Calculated properties

Formula	Space group	System	Theory	Volume [Å³ per atom]	experiment
Sc3RhGaAl2Ge2	Amm2	-	DFT-r2SCAN	17	-
KLaSn2O6	P4/mmm	under uniaxial strain of -2.4% in the [100] direction	DFT-PBEsol	13	-
RbCeTe2	R-3m	-	r2SCAN+rVV10	40	volume 39.57 Å³/atom (diffraction)
W2Mo2NbCrC6	Cm	ε_biax = -1.2% in the (001) plane	DFT-r2SCAN	10	-